DFT results

| Crystal | Space group | System | Functional | Remark | Result | experiment |
|---|---|---|---|---|---|---|
| MgF2 | Pbcn | - | DFT-r2SCAN | - | static dielectric constant 5.4 | MgF2 (P42/mnm): static permittivity 5.289 (powder, 300 K, capacitance at 1 kHz) |
| Mg2Cu2AgZn5 | P4/mbm | - | DFT-r2SCAN | - | minimum copper–zinc bond distance d_min 2.43 Å; minimum magnesium–copper bond distance d_min 2.55 Å; minimum silver–zinc bond distance d_min 2.77 Å | - |
| InVTe3 | P21/m | - | DFT-HSE06 | - | calculated smallest direct gap 0.81 eV | - |
| Pt4Ag | R-3m | - | DFT-r2SCAN | - | lowest zone-center optical phonon frequency (negative if imaginary) 31.68 cm⁻¹ | - |
| UBiTe | P4/nmm | - | DFT-PBEsol | - | unit cell dimension a 4.349 Å; lattice parameter c 8.917 Å; crystal density 11.31 g/cm³; average nearest-neighbour interatomic distance 3.116 Å; minimum distance between any two atoms 3.075 Å | a = 4.434, c = 9.157 Å (ZrSiS type) |
| KBa4Bi3O | I4/mcm | T = 300 K | r²SCAN+rVV10 | - | 50% quantile of the κL-weighted phonon frequency distribution 24 cm⁻¹; 90% quantile of the κL-weighted phonon frequency distribution 87 cm⁻¹ | - |
| non-crystalline Ge–Se (31 at.% Ge and 69 at.% Se) | - | - | r²SCAN+rVV10 | a learned potential made the glass | constant-volume specific heat (harmonic approximation, 500 K) 0.317 J g⁻¹ K⁻¹; constant-volume specific heat (harmonic approximation, 600 K) 0.319 J g⁻¹ K⁻¹ | - |
| Ag2SbAsS4 | Imma | - | DFT-r2SCAN | - | B/G 3.12; longitudinal sound velocity 4.39 km s⁻¹; shear wave velocity 2.08 km s⁻¹; mean sound velocity vm 2.34 km s⁻¹; Debye temperature TD 256 K; κL,min 0.64 W/(m·K) | - |
| MgScNO | Pbcm | at 1.5 GPa | DFT-HSE06 | - | V/N 12.2 Å^3/atom | - |
| LaCu2GaSn | P4/nmm | - | DFT-r2SCAN | - | hyperbolic window width 0.00 eV; mean interband ε″ (800–2500 nm) 26 | - |
| Cs2Au3Br (10-11) surface | P-3m1 | - | r²SCAN+rVV10 | - | surface energy γ 0.46 J m-2 | - |
| Co2(AsO4)(OH) | Pnnm | - | r²SCAN+U | - | electric field gradient Vzz at H 4.28 ×10²¹ V/m²; asymmetry parameter η of the H EFG tensor 0.02; magnitude of CQ(H) 0.296 MHz; highest ν_NQR(H) 0.223 MHz; electric field gradient Vzz at As 1.68 ×10²¹ V/m²; asymmetry parameter η of the As EFG tensor 0.91 | - |
| BaSrBiF2 | I4mm | - | DFT (LDA) | - | lowest zone-center optical phonon frequency (negative if imaginary) 68.98 cm⁻¹ | - |
| Mg2Cu3SbO6 | R-3c | (10-10) biaxial strain, ε = -0.8% | DFT-r2SCAN | - | V/N 11.7 Å^3/atom | - |
| ordered K3CuI0.5Br1.5 | C2 | - | DFT-r2SCAN | - | lowest zone-center optical phonon frequency (negative if imaginary) 44.17 cm⁻¹ | - |
| Ba2BiSbO6 | C2/m | holes | r²SCAN + SOC | - | Seebeck coefficient S at T = 900 K and doping concentration 1e+18 cm⁻³ 732 uV/K; Seebeck coefficient S at T = 900 K and doping concentration 1e+19 cm⁻³ 533 uV/K; Seebeck coefficient S at T = 900 K and doping concentration 1e+20 cm⁻³ 336 uV/K; Seebeck coefficient S at T = 900 K and doping concentration 1e+21 cm⁻³ 142 uV/K | - |
| Sc3Pd4Zn4 | Immm | - | DFT-r2SCAN | - | mean Sc Bader volume 11.7 Å^3; mean Pd Bader volume 23.3 Å^3; mean Zn Bader volume 15.2 Å^3 | - |
| MgW6O12 | R-3 | - | DFT-r2SCAN | - | crystal density 9.66 g/cm³; cohesive energy 6.51 eV per atom | - |
| ZrPt7 | I4/mmm | - | DFT-r2SCAN | - | C11 307 GPa; C12 232 GPa; C13 207 GPa; C33 325 GPa; C44 95.4 GPa; C66 113 GPa | - |
| Hf2Pt2InSb | I-42d | - | DFT-r2SCAN | - | me* in the ab plane 0.85 mₑ; electron effective mass me* along the c direction 0.78 mₑ | - |
| HfSi/Si(001), with interfacial Bi | - | - | r²SCAN with HSE06 band edges | this method failed its lab check | ΦBn 0.38 eV; ΦBp 0.74 eV | - |
| Sr5AgO6 | C2/m | - | DFT-r2SCAN | - | E_f -2.46 eV per atom | - |
| CaGa6Te10 | C2 | - | r²SCAN+rVV10 | - | electron density-of-states effective mass 1.6 mₑ; electron effective density of states (Nc) at room temperature 5.1e+19 cm⁻³; energy difference between the first and second conduction bands 0.08 eV; hole eff. mass 0.89 mₑ; mh* (DOS) 1.1 mₑ; NV (300 K) 2.7e+19 cm⁻³ | - |
| Pt3AgGa2 | P4/mmm | - | DFT-r2SCAN | - | density of states at the Fermi level 0.32 per eV per atom | - |